1. La2Ir4As3P (P-4m2): DFT (r2SCAN) energy above the convex hull 15 meV atom⁻¹, E_coh per atom 5.79 eV/atom, density of states at the Fermi level 0.40 per eV per atom, unrenormalised electronic heat capacity coefficient 9.5 mJ/(mol K²), theoretical density 11.82 g/cm3, E_form (SOC) -0.943 eV/atom
2. CaIn2Sb2 (P6_3/mmc): r²SCAN+rVV10 energy above the convex hull 0.0 meV atom⁻¹, E_coh per atom 3.19 eV/atom, density of states at the Fermi level 0.03 per eV per atom, unrenormalised electronic heat capacity coefficient 0.40 mJ/(mol K²), theoretical density 5.38 g/cm3, E_form (SOC) -0.572 eV/atom
3. BaSrCa2Au4 (R-3m): DFT (r2SCAN) energy above the convex hull 77 meV atom⁻¹, E_coh per atom 3.46 eV/atom, density of states at the Fermi level 0.56 per eV per atom, unrenormalised electronic heat capacity coefficient 10.64 mJ/(mol K²), theoretical density 8.01 g/cm3, E_form (SOC) -0.751 eV/atom
4. Cu2SBr2 (C2/m): DFT (r2SCAN) energy above the convex hull 56 meV atom⁻¹, E_coh per atom 3.01 eV/atom, density of states at the Fermi level 0.55 per eV per atom, unrenormalised electronic heat capacity coefficient 6.50 mJ/(mol K²), theoretical density 4.49 g/cm3
5. Nb2MnCo3 (R-3m): DFT (r2SCAN) energy above the convex hull 122 meV atom⁻¹, E_coh per atom 5.12 eV/atom, density of states at the Fermi level 0.94 per eV per atom, unrenormalised electronic heat capacity coefficient 13.32 mJ/(mol K²), theoretical density 8.76 g/cm3
6. MgRhCuZn (Pmmm): DFT (r2SCAN) energy above the convex hull 4 meV atom⁻¹, E_coh per atom 3.48 eV/atom, density of states at the Fermi level 0.25 per eV per atom, unrenormalised electronic heat capacity coefficient 2.32 mJ/(mol K²), theoretical density 7.77 g/cm3
7. LuAuAl (P-62m): DFT (r2SCAN) energy above the convex hull 0.0 meV atom⁻¹, E_coh per atom 4.63 eV/atom, density of states at the Fermi level 0.48 per eV per atom, unrenormalised electronic heat capacity coefficient 3.42 mJ/(mol K²), theoretical density 11.15 g/cm3, E_form (SOC) -0.891 eV/atom
8. Ho8CoGa3 (P63mc): DFT (r2SCAN) energy above the convex hull 0.0 meV atom⁻¹, density of states at the Fermi level 0.05 per eV per atom, unrenormalised electronic heat capacity coefficient 1.4 mJ/(mol K²), theoretical density 9.06 g/cm3
9. MgAu2Ge (P21/m): DFT (r2SCAN) energy above the convex hull 124 meV atom⁻¹, E_coh per atom 3.34 eV/atom, density of states at the Fermi level 0.30 per eV per atom, unrenormalised electronic heat capacity coefficient 2.84 mJ/(mol K²), theoretical density 11.13 g/cm3, E_form (SOC) -0.246 eV/atom
10. CaScAgIn (F-43m): DFT (r2SCAN) energy above the convex hull 61 meV atom⁻¹, E_coh per atom 3.22 eV/atom, density of states at the Fermi level 0.58 per eV per atom, unrenormalised electronic heat capacity coefficient 5.44 mJ/(mol K²), theoretical density 5.40 g/cm3
11. PrAu2Al2 (P4/nmm): DFT (r2SCAN) (remark: 4f levels left out) energy above the convex hull 0.0 meV atom⁻¹, density of states at the Fermi level 0.47 per eV per atom, unrenormalised electronic heat capacity coefficient 5.50 mJ/(mol K²), theoretical density 9.60 g/cm3, E_form (SOC) -0.823 eV/atom
12. Sc2AgAl2 (C2/m): DFT (r2SCAN) energy above the convex hull 60 meV atom⁻¹, E_coh per atom 4.00 eV/atom, density of states at the Fermi level 0.61 per eV per atom, unrenormalised electronic heat capacity coefficient 7.15 mJ/(mol K²), theoretical density 4.24 g/cm3
13. Sb2Br9 (P-3m1): r²SCAN+rVV10 energy above the convex hull 125 meV atom⁻¹, E_coh per atom 2.08 eV/atom, density of states at the Fermi level 0.27 per eV per atom, unrenormalised electronic heat capacity coefficient 7.0 mJ/(mol K²), theoretical density 3.62 g/cm3, E_form (SOC) -0.357 eV/atom
14. ZrTi2W (P4/mmm): DFT (r2SCAN) energy above the convex hull 128 meV atom⁻¹, E_coh per atom 5.68 eV/atom, density of states at the Fermi level 1.58 per eV per atom, unrenormalised electronic heat capacity coefficient 14.92 mJ/(mol K²), theoretical density 8.50 g/cm3, E_form (SOC) 0.085 eV/atom
15. CeMg2Cu9 (P63/mmc): DFT (r2SCAN) energy above the convex hull 0.0 meV atom⁻¹, E_coh per atom 3.68 eV/atom, density of states at the Fermi level 0.48 per eV per atom, unrenormalised electronic heat capacity coefficient 13.7 mJ/(mol K²), theoretical density 7.25 g/cm3; vs expt.: Sommerfeld coefficient = 160 mJ/(mol K²) (extrapolated to 0 K in the antiferromagnetic state, from the specific heat, on a single crystal)
16. La2ScPd3Sn4 (P-4m2): DFT (r2SCAN) energy above the convex hull 49 meV atom⁻¹, E_coh per atom 4.57 eV/atom, density of states at the Fermi level 0.40 per eV per atom, unrenormalised electronic heat capacity coefficient 9.5 mJ/(mol K²), theoretical density 7.82 g/cm3, E_form (SOC) -0.850 eV/atom